| formula | symmetry | case | observed | method | remark | result |
|---|---|---|---|---|---|---|
| ordered Cs₀.₅Rb₀.₅EuBi | P4mm | - | - | r2SCAN+rVV10 shifted to the HSE06 gap | - | calculated E_onset − Eg 0.20 eV; photon energy at which the direct absorption coefficient reaches 10 μm⁻¹ 1.68 eV; coefficient of direct absorption for 589 nm light 6.1 per μm; η_max of an ideal 0.5 μm thick solar cell (direct transitions only) 27.2 % |
| G-phase Ta₆Ni₁₆Ge₇ | - | - | - | r2SCAN | - | enthalpy of formation -0.37 eV atom⁻¹ |
| Rb₃AcTh₂Te₆ | C2/m | - | - | r2SCAN+rVV10 | - | EFG Vzz (Ac) 4.51 ×10²¹ V/m²; ηQ(Ac) 0.10; EFG Vzz (Th) -2.24 ×10²¹ V/m²; ηQ(Th) 0.02; magnitude of the Th quadrupole coupling constant 168 MHz; position of the highest-frequency peak in the thorium NQR spectrum 50.5 MHz |
| LaY₂Rh₉ | R3̄m | - | - | r2SCAN | - | enthalpy of formation -0.59 eV atom⁻¹ |
| BaSn(AsO₄)₂ | P3̄ | - | - | r2SCAN | - | density of states effective mass for electrons 0.47 mₑ; effective conduction band density of states (300 K) 8.1e+18 cm^-3; CB1–CB2 separation 2.15 eV; effective hole mass 2.5 mₑ; hole DOS effective mass 4.3 mₑ; 300 K effective density of valence-band states NV 2.2e+20 cm^-3 |
| HfNb₂B₄ | Immm | - | - | r2SCAN | metallic, and in good metals electrons carry most of the heat | B/G ratio 1.19; longitudinal wave speed cL 7.95 km s⁻¹; shear-wave speed cs 5.00 km s⁻¹; mean sound velocity vm 5.51 km s⁻¹; Debye temp. 743 K; minimum lattice thermal conductivity 2.1 W/(m·K) |
| CaPd₂As₂ | I4/mmm | - | band gap = 0 eV (a metal, no gap) | HSE06 | - | calculated band gap 0.00 eV |
| MgZn₂WN₄ | I4̄2m | - | - | r2SCAN | without LO-TO splitting | ω_max(Γ) 899 cm^-1 |
| TiVSi | P4/nmm | - | - | HISS | - | volume per atom 14.0 A^3/atom |
| YPd2Au8 | C2/m | (100) surface, 21.6 Å film | - | r2SCAN+rVV10+SOC | doubtful: it includes the strain energy of another functional's geometry | surface energy per unit area 1.55 J/m^2 |
| Na₂ZnSiO₄ (sodium zinc orthosilicate) | Pna2₁ | - | - | r2SCAN | - | elastic constant C44 54.2 GPa; elastic constant C55 51.1 GPa; elastic constant C66 20.8 GPa |
| Ti₂Al | P6₃/mmc | - | - | r2SCAN | - | lowest q = 0 optical phonon frequency ν_opt (minus sign if imaginary) 129.0 cm^-1 |
| ordered Zr₀.₅Ti₀.₅Fe | P4/mmm | - | - | r2SCAN | - | magnetisation μ0M 0.26 T; Fermi-level spin polarization -23 % |
| BaIn₆Sn₂ | P4/mmm | - | - | r2SCAN | - | Sn–Sn nearest-neighbor distance 2.97 Å; distance between the nearest indium and tin atoms 3.09 Å; In–In nearest-neighbor distance 3.37 Å; distance between the nearest barium and tin atoms 3.69 Å |
| chalcopyrite zinc tin arsenide (001) surface | - | - | - | the study of adsorption in HSE06+D4 (starting from r2SCAN+rVV10's structures) | - | HSE06+D4 adsorption energy of oxygen 0.96 eV; HSE06+D4 adsorption energy of sulfur -0.40 eV; ΔE_O* − ΔE_S* at the HSE06-D4 level 1.364 eV |
| CaLaY₂In₄ | R3̄m | - | - | r2SCAN | - | EFG Vzz (Ca) 0.77 ×10²¹ V/m²; ηQ(Ca) 0.00; magnitude of the Ca quadrupole coupling constant 0.756 MHz; position of the highest-frequency peak in the calcium NQR spectrum 0.162 MHz; EFG Vzz (La) -3.39 ×10²¹ V/m²; ηQ(La) 0.00 |
| Co₄Ni | Immm | -1.2% biaxial strain in the (100) plane | - | HSE06 | - | volume per atom 11.9 A^3/atom |
| LaZr₂Sn | Cmcm | - | - | GAM | - | volume per atom 28.5 A^3/atom |
| YPd4Pt | C2/m | - | - | r2SCAN | - | ρλ product along the least favorable axis 18.5 ×10⁻¹⁶ Ω m² |
| η-Ti₃N₂ | R3̄m | - | - | r2SCAN | - | unscreened plasma energy ħω_pl 2.8 eV; RMS Fermi speed 0.31 ×10⁶ m/s; spin-summed density of states at the Fermi energy 0.35 per eV per atom; λep 0.33; transport e-ph coupling strength (λtr) 0.36; phonon energy at which the cumulative transport electron-phonon coupling reaches half its total 33 meV |
| PbIrBr₆ | C2/m | - | - | r2SCAN+rVV10 | - | ε″ (interband, 3 eV) 2.1; ε″ (interband, 5 eV) 8.0 |
| CaO2 | Pna21 | - | - | r2SCAN | signs depend on the cell's orientation | ionic contribution to the Pockels coefficient r33 -0.66 pm/V; ionic contribution to the Pockels coefficient r23 -0.67 pm/V; ionic contribution to the Pockels coefficient r13 -0.47 pm/V; ionic contribution to the Pockels coefficient r42 0.08 pm/V; ionic contribution to the Pockels coefficient r51 0.23 pm/V |
| KCl | Cmcm | - | KCl (Fm-3m): volume = 30.94 Å³/atom (diffraction) | PET-OMAD-S+D3(BJ) (machine-learned potential) | - | volume per atom 35.7 A^3/atom |
| Ta4GaGeC2 | P-6m2 | - | - | r2SCAN | - | ε′(633 nm) 1.1; imaginary part of the dielectric function at 633 nm 18 |
| LaZrO2N | Pnma | - | - | r2SCAN | - | m*h,b 0.32 mₑ; hole effective mass along the a axis 10 mₑ; hole mass parallel to the c-axis 16 mₑ |
| Ir₃Y/Al₂O₃ interface | - | - | - | r2SCAN | a learned potential made the glass | vacuum WF of the gate electrode with the dielectric removed 3.099 eV; work of separation W_sep without relaxation 2.221 J/m^2 |
| Cu2Au2Ge | C2/m | - | - | r2SCAN | - | enthalpy of formation 0.09 eV atom⁻¹ |
| ordered CuHg₂AlTe₀.₅Se₃.₅ | Pm | - | - | r2SCAN | - | avg. distance from Te to its 4 NNs 2.687 Å; avg. distance from Se to its 4 NNs 2.560 Å |
| Mg₂In₂Bi | P4/mbm | - | - | r2SCAN+rVV10 | - | N(EF) with SOC 0.33 per eV per atom |
| Ag₁₂CuIn₃ | P4/mmm | -2.4% uniaxial strain along [110] | - | PET-OMAD-S (machine-learned potential) | - | volume per atom 17.0 A^3/atom |
| ordered W₀.₅Mo₀.₅O₃ | R3m | electrons as charge carriers | - | r2SCAN + SOC | - | thermopower at 900 K for a doping level of 1e+18 cm⁻³ -764 uV/K; thermopower at 900 K for a doping level of 1e+19 cm⁻³ -566 uV/K; thermopower at 900 K for a doping level of 1e+20 cm⁻³ -370 uV/K; thermopower at 900 K for a doping level of 1e+21 cm⁻³ -191 uV/K |
| SrCa₂SnBr₈ | P2/m | - | - | r2SCAN+rVV10 | - | density of states effective mass for electrons 5.1 mₑ; effective conduction band density of states (300 K) 2.9e+20 cm^-3; CB1–CB2 separation 0.12 eV; effective hole mass 1.1 mₑ; hole DOS effective mass 1.3 mₑ; 300 K effective density of valence-band states NV 3.6e+19 cm^-3 |